{"compound": "Tl2PbNiO6", "space_group": "C2", "method": "r²SCAN+U", "unscreened plasma frequency [eV]": 0.61, "rms electron group velocity at EF [×10⁵ m/s]": 2.26, "figure of merit ρ0λ [×10⁻¹⁶ Ω m²]": 508, "minimum plasma energy ħω_p [eV]": 0.57, "ħω_p (max) [eV]": 0.62, "best-axis ρλ [×10⁻¹⁶ Ω m²]": 399}
{"compound": "LiFe2Br8", "space_group": "P-1", "method": "r²SCAN+U+rVV10", "E_above_hull [meV atom⁻¹]": 94, "D_calc [g/cm^3]": 3.79}
{"compound": "SrCdSn2O6", "space_group": "R3, rhombohedral", "method": "DFT (r2SCAN)", "volume per atom [Å^3/atom]": 14}
{"compound": "MgZnSnSe4", "space_group": "I-4", "method": "r²SCAN+rVV10", "average on-site IFC (Mg) [N/m]": 95, "average on-site IFC (Zn) [N/m]": 96, "average on-site IFC (Sn) [N/m]": 200, "average on-site IFC (Se) [N/m]": 119}
{"compound": "Mn2Fe(CN)6", "space_group": "P-31m", "method": "DFT (r2SCAN)", "avg. Bader charge (Mn) [e]": 1.58, "avg. Bader charge (Fe) [e]": 1.05, "avg. Bader charge (C) [e]": 0.89, "avg. Bader charge (N) [e]": -1.60}
{"compound": "Pt2Sn3", "space_group": "R-3c, rhombohedral", "method": "DFT-PBEsol", "volume per atom [Å^3/atom]": 23, "lab value": "Pt2Sn3 (P63/mmc): volume 21.08 Å³/atom (diffraction)"}
{"compound": "SmRh4B4", "space_group": "P4_2/nmc, tetragonal", "method": "DFT (r2SCAN)", "B0 [GPa]": 241}
{"compound": "Ir", "system": "substitutional erbium dopant, 1 in 27", "method": "DFT-PBEsol", "lattice parameter a [Å]": 3.850, "average distance from the impurity site to the 12 nearest atoms [Å]": 2.737, "atomic volume change ΔΩ/Ω0 [%]": 1.597}
{"compound": "HfTi2Pd4As4", "space_group": "Pm, monoclinic", "method": "DFT (r2SCAN)", "volume per atom [Å^3/atom]": 17}
{"compound": "YCu2Sn2", "space_group": "P4/nmm, tetragonal", "method": "DFT (r2SCAN)", "imaginary dielectric function ε2 (interband only) at 3 eV": 14, "imaginary dielectric function ε2 (interband only) at 5 eV": 7.6}
{"compound": "Ba3Sn2O7", "space_group": "I4/mmm", "system": "La on Ba's site, site 4e at 0 0 0.19", "method": "r²SCAN with HSE06 band edges", "remark": "further charges may be stable", "(1+/0) donor level above the valence band [eV]": 3.52, "(1+/0) donor level below the conduction band [eV]": 0.02}
{"compound": "LaCuTa2O7Cl", "space_group": "P4/mmm, tetragonal", "method": "MS0", "remark": "doubtful: it includes the strain energy of another functional's geometry", "enthalpy of formation [eV per atom]": -2.6}
{"compound": "MoPt3NiSi7", "space_group": "Pmm2, orthorhombic", "method": "DFT (r2SCAN)", "volume per atom [Å^3/atom]": 16}
{"compound": "ScRu2Ga", "space_group": "P4/mmm, tetragonal", "system": "99Ru Mössbauer spectroscopy", "method": "DFT (r2SCAN)", "ruthenium isomer shift referenced to metallic ruthenium [mm/s]": -0.40, "nuclear quadrupole coupling constant of ruthenium [mm/s]": -0.30, "electric field gradient (EFG) Vzz at ruthenium nuclei [×10²¹ V/m²]": -3.87, "ruthenium electric field gradient (EFG) asymmetry parameter": 0.02}
{"compound": "Al2SnO4", "space_group": "Ama2", "method": "DFT (r2SCAN)", "C44 [GPa]": 13.7, "C55 [GPa]": 51.0, "C66 [GPa]": 36.1}
{"compound": "Pd8GaSn2", "space_group": "Immm", "method": "DFT (r2SCAN)", "volume per atom [Å^3/atom]": 16}
{"compound": "Pd14InSb", "space_group": "P4/mmm, tetragonal", "method": "DFT (r2SCAN)", "electric field gradient (EFG) Vzz at indium nuclei [×10²¹ V/m²]": -2.25, "indium electric field gradient (EFG) asymmetry parameter": 0.00, "magnitude of the In quadrupole coupling constant [MHz]": 42.0, "highest zero-field quadrupole resonance frequency of the In nuclei [MHz]": 7.00, "electric field gradient (EFG) Vzz at antimony nuclei [×10²¹ V/m²]": -4.51, "antimony electric field gradient (EFG) asymmetry parameter": 0.00}
{"compound": "3R-MoS2", "system": "conduction electrons", "method": "PBEsol on HSE06 bands+SOC", "remark": "The mobility isn't shown to be converged with the carriers' mesh of wavevectors; Its two meshes differ by a factor of 1.5 or more, so the mobility and what follows from it may be far off; The power factor isn't converged with the carriers' mesh of wavevectors", "μ_drift (300 K) [cm² V⁻¹ s⁻¹]": 200, "weighted mobility μw at room temperature [cm² V⁻¹ s⁻¹]": 860, "diffusion constant at room temperature [cm²/s]": 5.2, "momentum relaxation time at room temperature [fs]": 74, "m*_cond(300 K) [m0]": 0.64, "m*_DOS (all valleys, 300 K) [m0]": 2.6}
{"compound": "Pd3PtB", "space_group": "Immm, orthorhombic", "method": "DFT (r2SCAN)", "mean Bader basin volume V_Bader of Pd [Å^3]": 15.5, "mean Bader basin volume V_Bader of Pt [Å^3]": 17.1, "mean Bader basin volume V_Bader of B [Å^3]": 5.4}
{"compound": "zincblende CdSe", "space_group": "F-43m, cubic", "system": "-3% biaxial strain in the (110) plane", "method": "BLYP", "lowest optical phonon frequency at Γ (imaginary shown as negative) [1/cm]": 149.8}
{"compound": "Hf2S", "space_group": "P6_3/mmc, hexagonal", "method": "DFT (r2SCAN)", "5d orbital population per Hf atom (occupied states)": 3.0, "occupied Hf 5d band centre relative to EF [eV]": -2.60, "3p orbital population per S atom (occupied states)": 4.5, "occupied S 3p band centre relative to EF [eV]": -5.89}
{"compound": "Mg2(PO4)(OH)", "space_group": "Pnma", "system": "at 300 K", "method": "DFT (r2SCAN)", "constant-volume heat capacity [MJ/(m³ K)]": 2.52}
{"compound": "Zr3Fe7Co2", "space_group": "R-3m", "method": "r²SCAN+SOC", "magnetocrystalline anisotropy K [MJ/m³]": -0.49, "magnetocrystalline energy [meV per magnetic atom]": -0.057, "spin contribution to the magnetization [T]": 1.17}
{"compound": "Cu3Zn", "space_group": "P-6m2", "method": "DFT (r2SCAN)", "B0 [GPa]": 146}
{"compound": "NiPtCu3", "space_group": "Pnma, orthorhombic", "method": "DFT (r2SCAN)", "NN Ni–Cu separation [Å]": 2.49, "NN Pt–Cu separation [Å]": 2.55}
{"compound": "BaIn3Al", "space_group": "I4mm, tetragonal", "method": "DFT (r2SCAN)", "avg. Bader charge (Ba) [e]": 1.25, "avg. Bader charge (In) [e]": -0.54, "avg. Bader charge (Al) [e]": 0.37}
{"compound": "monoclinic Ag2CO3", "system": "at 2.5 GPa", "method": "CAM-B3LYP", "calculated band-gap energy [eV]": 5.3, "lab value": "Ag2CO3 (monoclinic, P21/m) at ambient pressure: band gap 2.36 eV (powder, UV-vis diffuse reflectance)"}
{"compound": "Cu2ZnSiTe2S2", "space_group": "C2", "method": "hybrid DFT (HSE06)", "calculated band-gap energy [eV]": 1.8}
{"compound": "C10H11ClO2", "space_group": "P-1, triclinic", "method": "r²SCAN+rVV10", "C44 [GPa]": 4.7, "C55 [GPa]": 2.7, "C66 [GPa]": 8.5, "C14 [GPa]": -0.5, "C15 [GPa]": -1.6, "C16 [GPa]": -0.2}
{"compound": "SrPd8Ga4", "space_group": "I4/mmm, tetragonal", "method": "DFT (r2SCAN)", "lightness in the CIE L*a*b* color space": 79, "CIELAB red-green coordinate a*": 0.00, "CIELAB yellow-blue coordinate b*": 2, "chroma C*": 2}
{"compound": "B1 NdP", "method": "DFT (r2SCAN)", "mean Bader basin volume V_Bader of Nd [Å^3]": 20.0, "mean Bader basin volume V_Bader of P [Å^3]": 31.6}
{"compound": "Y3Mg2In", "space_group": "P4/mmm", "system": "on the lattice of Y3Ag2In", "method": "DFT (r2SCAN)", "DOS near EF (about ±0.2 eV) [states/eV per atom]": 0.911, "orientationally averaged unscreened plasma frequency [eV]": 3.274, "basal-plane Drude plasma energy ħω_p [eV]": 3.419, "Drude ħω_p (c-axis component) [eV]": 2.962, "direction-averaged ρλ [10⁻¹⁶ Ω m²]": 16.42, "in-plane ρ0 × λ (⊥ c) [10⁻¹⁶ Ω m²]": 14.89}